First-principles data

DFT-HSE06 run on monoclinic lanthanum monosilicate finished: computed bandgap = 6.21 eV; vs experiment: optical gap = 4.94 eV (undoped, indirect-allowed Tauc plot, diffuse reflectance)
PBE0 run on Ba2SmInTe5 (Cmc21), on the r2SCAN+rVV10 structure (remark: 4f levels left out) finished: computed bandgap = 1.97 eV
r²SCAN+rVV10 run on Cs3 S4 Ta1 (Pnma) finished: computed bandgap = 3.28 eV
HSEsol+SOC run on W1 Zr3 (Pm-3n) finished: computed bandgap = 0.00 eV
GW (G₀W₀@HSE06) run on CsKH2S2 (Pm), +1% biaxial strain in the (100) plane finished: computed bandgap = 5.74 eV
DFT-r2SCAN run on Fe1 Ta2 W1 (P4/mmm) finished: computed bandgap = 0.00 eV
SCAN+rVV10 run on N2 Ru1 Sr2 (I4/mmm), constrained to the Ba2RuN2 lattice finished: computed bandgap = 0.00 eV
DFT-HSE06 run on Na6Sn2S7 (C2/c) finished: computed bandgap = 3.21 eV
DFT-HSE06 run on cubic perovskite rubidium trifluorozincate (Pm-3m) finished: computed bandgap = 6.36 eV
DFT-HSE06 run on Ga2 Ni2 Sr1, (001) thin film, thickness ≈ 9 Å, indices referred to the ordered cell finished: computed bandgap = 0.00 eV
DFT-HSE06 run on tetragonal potassium antimony hexafluoride (P42/mcm) finished: computed bandgap = 7.72 eV
HISS run on chalcopyrite silver indium disulfide finished: computed bandgap = 2.09 eV; vs experiment: band gap = 1.87 eV (300 K)
DFT-r2SCAN run on As1 Lu1 O1 Zn1 (P4/nmm) finished: computed bandgap = 1.50 eV
r²SCAN-L run on Ni1 Pd1 Sn1 Ti1(110) (F-43m), film 6.6 angstroms in thickness finished: computed bandgap = 0.00 eV
DFT-HSE06 run on Rb2ScPuS4 (P2/m) finished: computed bandgap = 2.24 eV
DD-r²SCANH run on C10H4O2Se4 (P-1), on the lattice of C10H4O2S4 finished: computed bandgap = 1.87 eV
WC run on Ag1 Al3 Ni1 Pt1 Zr3 (P-6) finished: computed bandgap = 0.00 eV
DFT-HSE06 run on Ca1 Cu2 Mg2 Si2 (R-3m) finished: computed bandgap = 0.00 eV
DFT-r2SCAN run on N1 O1 P1 (P32) finished: computed bandgap = 6.24 eV
rVV10 run on Pt3Pd6TlCd2 (C2/m) finished: computed bandgap = 0.00 eV
TPSS run on indium orthotantalate (InTaO4) (Cmcm) finished: computed bandgap = 3.13 eV
DFT-HSE06 run on LHO pyrochlore finished: computed bandgap = 5.95 eV; vs experiment: La2Hf2O7 (pyrochlore, Fd-3m): optical gap = 5.55 eV (film, indirect, annealed at 950 C, transmittance Tauc plot)
DFT-HSE06 run on As1 Ba1 (P-6m2), constrained to the BaSb lattice finished: computed bandgap = 0.52 eV
DFT-HSE06 run on Ac2CoMnO6 (Fm-3m) finished: computed bandgap = 2.05 eV